First-principles data

Task: estimate the r²SCAN result for γ-CuI [F-43m].
Answer: atomic volume 27 Å3/atom
Experiment gives it a volume of 29.08 Å³/atom (diffraction).

Q: What does r²SCAN give for LiAgGe2Te3 [Cm]?
A: The atomic volume is 26 Å3/atom.

Task: estimate the MACE-MPA-0 (machine-learned potential) result for B11 TiAg [P4/nmm] (-1.5% biaxial strain in the (001) plane).
Answer: atomic volume 17 Å3/atom
Experiment gives unstrained TiAg (P4/mmm) a volume of 17.17 Å³/atom (diffraction).

Task: estimate the GGA-PBEsol result for antiperovskite Sc3InB [Pm-3m].
Answer: atomic volume 20 Å3/atom
When it is measured, the volume is 18.96 Å³/atom (diffraction).

Task: estimate the GGA-PBE result for beta-ZrSi [Cmcm].
Answer: atomic volume 18 Å3/atom
When ZrSi (Cmcm) is measured, the volume is 17.49 Å³/atom (diffraction).

Task: estimate the r²SCAN result for TiWC [P3m1].
Answer: atomic volume 12 Å3/atom

Q: What does r²SCAN give for SrCu2O3 [P4/mmm]?
A: The atomic volume is 13 Å3/atom.

Q: What does PW91 give for gamma-VH2 [Fm-3m]?
A: The atomic volume is 6 Å3/atom.
Measurements on it find a volume of 6.49 Å³/atom (diffraction).

Task: estimate the r2SCAN+D3 result for PbCl2-type BaBrCl.
Answer: atomic volume 31 Å3/atom

Task: estimate the r2SCAN+rVV10 result for Sn4Sb5Te3 [Cm] (non-spin-polarized).
Answer: atomic volume 31 Å3/atom

Q: What does HSE give for KNaSO4 [P3m1]?
A: The atomic volume is 14 Å3/atom.
Measurements on it find a volume of 13.96 Å³/atom (diffraction).

Q: What does r2SCAN+rVV10 give for Lu2OSe2 [P2_1/c]?
A: The atomic volume is 20 Å3/atom.